Calculated properties

Compound	Symmetry	System	Functional	Remark	Result	observed
Ca₇Sn₂GeN₂	Cmmm	-	r2SCAN	-	modulus of rigidity 43.2 GPa; Young's modulus of elasticity 102 GPa; Poisson ratio (ν) 0.18; density 3.66 g/cc; bulk modulus (K) 52.5 GPa; universal anisotropy index (5G_V/GR + KV/KR − 6) 0.06	-
Ti₅Sn₃Se	P6₃/mcm	-	r2SCAN	-	resistivity–mean free path product along the worst axis 34.0 ×10⁻¹⁶ Ω m²	-
argyrodite Cu₇PS₆	P2₁3	-	r2SCAN	-	electron band mass 0.66 m_e	-
Na₄ScSbO₆	C2	-	r2SCAN	-	stiffness matrix element C46 -3.1 GPa	-
URhIn	P-62m	-	r2SCAN	-	theoretical Eg^SOC 0.00 eV	-
ordered Ba₀.₂₅Ca₀.₇₅Te	P6₃/mmc	-	r2SCAN+rVV10 shifted to the HSE06 gap	-	theoretical absorption onset relative to the band gap 0.97 eV; direct absorption edge (α = 10 μm⁻¹) 3.14 eV; α at 589 nm (direct transitions only) 0.00 per μm; η_max of an ideal 0.5 μm thick solar cell (direct transitions only) 2.4 %	-
NiThI	C2/m	-	r2SCAN+rVV10	-	absorptive part of the interband relative permittivity at 0.5 eV 17; absorptive part of the interband relative permittivity at 0.75 eV 17; absorptive part of the interband relative permittivity at 1 eV 13; absorptive part of the interband relative permittivity at 1.25 eV 7.9; absorptive part of the interband relative permittivity at 1.5 eV 6.4; absorptive part of the interband relative permittivity at 2 eV 6.9	-
wurtzite aluminum nitride	-	nitrogen monovacancy paired with sulfur on the nitrogen site	r2SCAN	-	trap level Et − Ev (2+/3+) -0.08 eV; trap level Et − Ev (+/2+) 2.78 eV; trap level Et − Ev (0/+) 3.50 eV; acceptor ionization energy (-/0) 4.32 eV; trap level Et − Ev (2-/-) 4.78 eV	-
TiIn2C	C2	-	r2SCAN	-	density 6.57 g/cc; E_coh per atom 4.74 eV/atom; density of states at the Fermi level 0.30 per eV per atom	-
ordered Hf₀.₂₅Zr₀.₇₅Fe	P4/mmm	-	r2SCAN	-	Fermi-level density of states 0.41 per eV per atom	-
nantokite (copper(I) chloride)	-	-	r2SCAN	-	electron band mass 0.29 m_e	electron mass 0.43 m_e (experimental value from a literature table)
scandium(III) telluride	P2₁/m	-	r2SCAN+rVV10	-	stiffness matrix element C44 25.9 GPa; stiffness matrix element C55 23.5 GPa; stiffness matrix element C66 21.1 GPa; stiffness matrix element C15 -1.9 GPa; stiffness matrix element C25 2.5 GPa; stiffness matrix element C35 8.6 GPa	-
Pd₄Pt₄Si₃Ge	I4mm	-	optB88-vdW	-	mean density of states in a window of roughly ±0.4 eV centred on EF 0.210 states/eV per atom	-
LiCa7Ge3H3	Pnma	Co on Li's site	r2SCAN with HSE06 band edges	further charges may be stable	trap level Et − Ev (0/+) 0.26 eV; donor ionization energy (0/+) 0.98 eV; acceptor ionization energy (-/0) 1.11 eV; trap depth Ec − Et (-/0) 0.13 eV	-
C12H19N5O2	P-1	-	HSE06	-	theoretical energy band gap 3.53 eV	-
PbRh₂TiO₆	C2/m	-	HSE06	-	theoretical smallest valence-to-conduction band separation at the same k-point 3.03 eV	-
Mg₂Pd₄In₃	P-3m1	-	vdW-DF2	doubtful: it includes the strain energy of another functional's geometry	ΔEf -0.38 eV/atom	-
Sr₃MgPtO₆	R-3c	platinum monovacancy	r2SCAN with HSE06 band edges	-	emission linewidth at room temperature for electron capture by the -3 charge state 0.57 eV	-
Ba₂LaSbO₆	R-3	-	r2SCAN	-	vibrational contribution to the free energy at 50 K 51 meV/atom; vibrational contribution to the free energy at 100 K 48 meV/atom; vibrational contribution to the free energy at 200 K 33 meV/atom; vibrational contribution to the free energy at 298 K 9 meV/atom; vibrational contribution to the free energy at 600 K -102 meV/atom; vibrational contribution to the free energy at 1000 K -307 meV/atom	-
BaSrHgP₂	Cmc2₁	-	PBEsol	without LO-TO splitting	maximum zone-center phonon frequency (no LO-TO splitting) 253 cm^-1	-
NbVSn	I4mm	-	r2SCAN	-	Nb magnetic moment -0.30 μ_B; V magnetic moment 0.65 μ_B	-
K₄NiO₄	P4₂/nmc	-	r2SCAN+U	-	Ni quadrupolar coupling constant CQ (absolute value) 50.9 MHz; highest Ni NQR frequency 25.4 MHz; EFG Vzz (O) 5.61 ×10²¹ V/m²; ηQ(O) 0.90; O quadrupolar coupling constant CQ (absolute value) 3.48 MHz; highest O NQR frequency 0.935 MHz	-
Dy₆IrSe₅ (10-1) surface	C2/m	-	r2SCAN	-	work function 3.02 eV	-
AlN(000-1) contacted by ZrAl₃	-	-	r2SCAN	-	interface energy E_int 1.96 J m-2	-